Simulation summary

crystal  symmetry  system  method  remark  calculated band-gap energy [eV]  measured
KNiUTe3  No. 63  -  HSE06  -  1.15  -
CoPdCu2N  No. 123  -  r²SCAN  -  0.00  -
Ni3(AsO4)2  Cmce  -  r²SCAN+U  -  3.00  -
BaCa2Bi2  No. 164  -  HSE06  -  1.61  -
Ni5Cu2Al  I4/mmm  -  r²SCAN  -  0.00  -
NbPt4  I4/m  -  HSE06  -  0.00  -
CdMn2Br6  P-31m  -  rVV10  -  1.55  -
Sr2Ac3PaN6  C2/m  -  HSE06  -  1.47  -
Ba4Pt2ZnCuSb4  No. 44  -  HSE06  -  0.00  -
La5AuTe4  I4/m  -  HSE06  -  0.00  -
Na2In2IrO6  No. 12  -  HSE06  -  1.22  -
Sr5GeBi2  No. 62  -  r²SCAN+rVV10  -  0.53  -
Pd8Al2Se  No. 12  -  r²SCAN  -  0.00  -
NaCu3Se2  No. 164  -  evGW@r²SCAN  -  1.33  -
Tl2Zn(H2P2O7)2·2H2O  P-1  -  HSE06  -  6.38  -
K2NaH2F  Cm  -2.4% biaxial strain in the (001) plane  evGW0@r²SCAN  -  6.70  -
Cu2CdSiSSe3  Cm  +0.8% uniaxial strain along [100]  PBEsol  -  0.50  -
Na2HoYSe4  P2/m  -  HSE06  4f levels left out  2.65  -
hexagonal lanthanum sesquioxide  No. 164  -  rVV10  -  3.73  band gap = 6.0 eV (approximate)
Sr4BiO(PO4)3  P21/m  -  r²SCAN  -  4.71  -
ScTa3O9  Pnma  -  HSE12  -  4.61  -
LaZnSn  No. 194  -  r²SCAN  -  0.00  -
Ti3NbC4  No. 166  -  PBEsol  -  0.00  -
Lu2Ru3Pt  No. 166  lattice fixed to that of La2Ru3Pt  PBEsol  -  0.00  -
La2BiTh2O3NTe  No. 6  -  HSE06  -  0.86  -
Bi3InS6  R3m  +4.5% biaxial strain in the (0001) plane, other dimensions held  r²SCAN+D4  -  1.02  -
TiZr2S2Se4  P3m1  at 0.5 GPa  HSE06  -  0.67  -
B1 calcium monosulfide  -  -  B3LYP  -  3.93  band gap = 4.41 eV
CuAlSi2As4  I-4  start: r²SCAN  GW (G0W0 from r²SCAN)  -  1.43  -
Li2Lu3Ge3  No. 63  -  r²SCAN  -  0.00  -
Sr2MgWO6  I4/m  -  GW (G0W0 from r²SCAN)  -  5.07  optical gap = 3.6 eV (at room temperature, from the onset of optical absorption)
wolframite-type magnesium molybdate  -  -  r²SCAN  -  2.90  MgMoO4 (C2/m): optical gap = 4.97 eV (the energy at which the edge's Urbach tails converge, from 100 to 500 K, by optical absorption, on a single crystal)